DFT results

We ran r2SCAN meta-GGA on BiPd12SbY2 (I4/mmm) and found that its a-axis lattice constant is 8.114 angstrom, its c-axis lattice parameter is 8.248 angstrom, its volumetric mass density is 10.92 g cm⁻³ and its mean nearest-neighbor separation is 2.845 angstrom.

We ran r2SCAN meta-GGA on Si substituting for C (site 2 of 4) in W2Mo5C7 (P-6m2) (14.3% Si) and found that its a-axis lattice constant is 2.925 angstrom, its c-axis lattice parameter is 20.71 angstrom, its ⟨dNN⟩ (dopant site, 6-fold coordination) is 2.542 angstrom and its relative change in mean atomic volume is 5.797 %.

We ran r2SCAN meta-GGA on Mn substituting for Ni (site 3 of 3) in IrCo8Ni3 (P3m1) (11.1% Mn) and found that its a-axis lattice constant is 2.532 angstrom, its c-axis lattice parameter is 24.24 angstrom, its ⟨dNN⟩ (dopant site, 12-fold coordination) is 2.527 angstrom and its relative change in mean atomic volume is 0.648 %.

When tetradymite-type Sb2SeTe2 is calculated with OFR2, the a-axis lattice constant is 4.183 angstrom and the c-axis lattice parameter is 30.221 angstrom. When Sb2SeTe2 (R-3m) is measured, a = 4.178, c = 29.896 Å (rhombohedral tetradymite, 300 K, hexagonal setting, powder XRD).